First-principles data

[DD-r2SCANH with spin-orbit coupling] Tl2BaSe2 (P-3m1): theoretical band gap Eg = 2.2 eV
[r2SCAN+rVV10] KVF3 (potassium vanadium trifluoride) (I4/mcm): density = 3.54 g/cm^3, E_compound − E_competing phases = -24 meV atom⁻¹, E_coh = 4.83 eV per atom
[DFT (PBEsol)] BaSrZr2O6 (Imm2): formation energy referenced to the Imma phases of SrZrO3 and BaZrO3 = 10.11 meV atom⁻¹
[DFT (r2SCAN)] TlBiTe2 (thallium bismuth telluride) (R-3m): net magnetic moment μ = 0.0 μB/atom
[r2SCAN+U+rVV10] Ca2MnO4 (I4/mmm): formation energy from the elements = -2.8 eV per atom
[DFT (r2SCAN)] Mn2Ir4ZnGa (R-3m): highest magnetic moment on any atom = 3.64 μB, saturation magnetic polarisation Js = 0.00 T, modulus of the electron spin polarization P(EF) = 0.0 %, ferromagnetic stabilization energy relative to the lowest competing magnetic order = -98 meV per magnetic atom
[DFT (r2SCAN)] LuGa2 (Imma): formation energy from the elements = -0.6 eV per atom
[GW (G0W0@PBE)] Nowotny–Juza lithium zinc phosphide: theoretical direct gap Eg,dir = 2.437 eV
[DFT (r2SCAN)] ThGeO4 (thorium germanate) (I4_1/a): formation energy from the elements = -3.0 eV per atom
[r2SCAN+rVV10] Bi3NF6 (Pbcm): density = 8.71 g/cm^3, E_compound − E_competing phases = 104 meV atom⁻¹, E_coh = 3.81 eV per atom
[DFT (PBEsol)] BaCoIrGe2 (I-4m2): formation energy from the elements = -0.5 eV per atom
[DFT (PBE)] Ni2BeSi (Fm-3m): volume per atom = 10 A^3/atom
[HSE06+D3] NiS4 (P2/m): density = 3.70 g/cm^3
[DFT (r2SCAN)] PbYBiSe4 (P2/m) (remark: without LO-TO splitting): highest optical phonon frequency at Γ = 192 cm^-1
[DFT (PBEsol)] RuCuAl2 (P4/mmm): Debye temperature derived from elastic moduli = 510.1 K
[PET-OMAD-S (machine-learned potential)] PbGe (F-43m), on the lattice of SnGe (remark: without LO-TO splitting): highest optical phonon frequency at Γ = 207 cm^-1
[a learned potential, quasi-harmonic to first order, on a structure that the potential relaxed and DFT didn't] Al5Si5C6N4 (P3m1): average linear thermal expansion coefficient at 300 K (machine-learning potential) = 2.6 ppm/K, mean linear thermal expansion coefficient from 300 to 1000 K predicted by a machine-learning potential = 4.5 ppm/K, MLIP-predicted mode-averaged Gruneisen parameter at T = 300 K = 0.72, MLIP-predicted isochoric thermal pressure coefficient at 300 K = 1.64 MPa/K, a-axis CTE at 300 K (MLIP) = 2.6 ppm/K, αb (300 K, MLIP) = 2.6 ppm/K
[DFT (r2SCAN)] Hf3TaC4 (Pm-3m): density = 13.13 g/cm^3, E_coh = 8.19 eV per atom, total DOS at the Fermi energy = 0.18 per eV per atom
[DFT (PBEsol)] HfZrMo2N4 (P4/mmm): volume per atom = 11 A^3/atom
[DFT (r2SCAN)] Ti2TaPd (P4/mmm): density = 9.70 g/cm^3, E_coh = 5.67 eV per atom, total DOS at the Fermi energy = 0.813 per eV per atom
[MACE-MPA-0+D3(BJ) (machine-learned potential)] Sb4S3Se3 (Pmc21), sheet, 1 layer: formation energy from the elements = -0.2 eV per atom
[DFT (PBE)] SrGa2As2 (P2_1/c): directional harmonic mean hole mass ⟨1/mh*⟩⁻¹ = 0.580 m0
[DFT (PBE)] RbLiSe (P4/nmm): volume per atom = 27 A^3/atom
[DFT (r2SCAN)] B2 CuPd (Pm-3m): volume per atom = 13 A^3/atom [experiment: volume 13.34 Å³/atom (diffraction)]